Simulation summary

HSEsol predicts that TbRu2B2 [I4/mmm] has an electronic density of states near the Fermi level (within about 0.2 eV) of 0.245 states/eV per atom, a spin polarization near E_F of 9.74 % and a largest atomic spin magnetic moment of 6.049 Bohr magnetons. r2SCAN+U predicts that C2FeO6Tl [R-3, no. 148] has an average net Bader charge per Tl atom of 0.87 e, an average net Bader charge per Fe atom of 2.04 e, an average net Bader charge per C atom of 2.38 e and an average net Bader charge per O atom of -1.28 e. r2SCAN+U+rVV10 gives FeBr2 [Pbcn] a maximum local moment m_max of 3.62 Bohr magnetons, a saturation magnetisation μ_0M_s of 0.00 T and an E(lowest non-FM order) − E(FM) of -31 meV per magnetic atom. As measured, FeBr2 (CdI2 type, P-3m1) has an ordered moment of 4.4 μB (for Fe, extrapolated to 0 K). As measured, FeBr2 (P-3m1) has a saturation moment per atom of 1.416 μB (in a saturating field, 4.2 K, magnetization above the metamagnetic transition at 3.15 T). r2SCAN gives O7P2Sr2 [C2/m, no. 12] (remark: elastically unstable) an elastic stiffness constant C46 of 34.2 GPa. HSE06 gives Cd3MgSeTe3 [R3m, no. 160] a calculated smallest direct gap of 1.628 eV. r2SCANh gives perovskite GaO3Y [Pnma, no. 62] a ΔE_f of -3.03 eV atom⁻¹. r2SCAN+U predicts that Sr2Co3O8 [P-1] has an elastic stiffness constant C45 of -0.7 GPa, an elastic stiffness constant C46 of 18.3 GPa and an elastic stiffness constant C56 of 5.3 GPa. r2SCAN predicts that Ge2In3RuY3 [P-62m, no. 189] has a Bader volume averaged over Y sites of 16.6 Å^3, a Bader volume averaged over Ru sites of 23.9 Å^3, a Bader volume averaged over In sites of 22.5 Å^3 and a Bader volume averaged over Ge sites of 28.9 Å^3. r2SCAN+rVV10 predicts that CeSnOSe2 [P4/nmm] has a cell volume per atom of 22.5 A^3/atom. r2SCAN+rVV10 gives AtHORa2 [C2/m, no. 12] a distance to the convex hull of 0.0 meV atom⁻¹, a theoretical density of 7.16 g/cc and a formation energy with SOC of -1.775 eV atom⁻¹. r2SCAN+rVV10 with HSE06 band edges predicts that P vacancy in In3AsP2 [Cc] (site 4a at 0.38 0.42 0.13) (remark: further charges may be stable) has a zero-phonon line for hole capture in charge state -1 of 0.68 eV, a reorganisation energy λ for hole capture by a centre of charge -1 of 0.25 eV, a mean energy of the phonons coupled to hole capture by a centre of charge -1 of 13 meV, a lower-bound estimate of the Huang–Rhys parameter S for hole trapping in charge state -1 of 19.2, a ΔE_b (classical, nonradiative hole capture, q = -1) of 0.19 eV and a vertical emission energy for radiative hole capture by the -1 state of 0.43 eV. r2SCAN+rVV10 gives I6K2RbSc [R3, no. 146] a distance between the nearest scandium and iodine atoms of 2.90 Å, a distance between the nearest potassium and iodine atoms of 3.43 Å and a distance between the nearest rubidium and iodine atoms of 3.49 Å. r2SCAN+rVV10 predicts that C6H5NO5S [P-1, no. 2] has a cell volume per atom of 9.9 A^3/atom. When it is measured, the volume is 10.46 Å³/atom (293 K, diffraction). LDA gives B4Li2O7 [I41cd, no. 110] a C33 of 46.1 GPa, a C44 of 54.3 GPa and a C66 of 56.0 GPa. Experimentally, B4Li2O7 (I41cd) has a C33 of 54.8 GPa, a C44 of 57.4 GPa and a C66 of 46.4 GPa (tetragonal). GFN1-xTB (tight binding) gives rhombohedral graphite (C) [R-3m] (+1.5% uniaxial strain along [11-20]) a cell volume per atom of 8.6 A^3/atom. Experiment gives unstrained C (R-3m) a volume of 8.74 Å³/atom (diffraction). r2SCAN+rVV10 gives Ba6S2Se3Te [C2/m, no. 12] an elastic stiffness constant C46 of -5.5 GPa. r2SCAN + spin-orbit coupling predicts that conduction electrons in alpha-MoO3 [Pnma, no. 62] has a S (300 K, doping 1e+18 cm⁻³) of -605 μV K⁻¹, a S (300 K, doping 1e+19 cm⁻³) of -407 μV K⁻¹, a S (300 K, doping 1e+20 cm⁻³) of -215 μV K⁻¹ and a S (300 K, doping 1e+21 cm⁻³) of -65 μV K⁻¹. HSE06 gives Mo2SiTaW2 [I4/mmm, no. 139] a cell volume per atom of 15.4 A^3/atom. r2SCAN+rVV10 gives Sn6As2Se3S [C2/m] an Im ε_inter at ħω = 0.5 eV of 55, an Im ε_inter at ħω = 0.75 eV of 13, an Im ε_inter at ħω = 1 eV of 7.7, an Im ε_inter at ħω = 1.25 eV of 9.8, an Im ε_inter at ħω = 1.5 eV of 20 and an Im ε_inter at ħω = 2 eV of 50. r2SCAN gives As4Ni3PdTi2Zr [Pm, no. 6] a maximum ρλ over the transport axes of 167 ×10⁻¹⁶ Ω m². r2SCAN+rVV10 gives La3Pd4Ge4 [Immm] a bulk modulus of 105 GPa. r2SCAN+SOC predicts that In5N2P2Sb [R3m, no. 160] has a ΔE_f of 0.01 eV atom⁻¹. rMS-RPBEl gives Lu substituting for Y in YRhSb [F-43m] (1 in 8) (remark: doubtful: it includes the strain energy of another functional's geometry) an energy of substitution of 0.09 eV. HSE06 predicts that a Li–Na defect pair (Li_i–Na_Zn) in zincite (OZn) has a M_tot (q = 0) of 0 Bohr magnetons.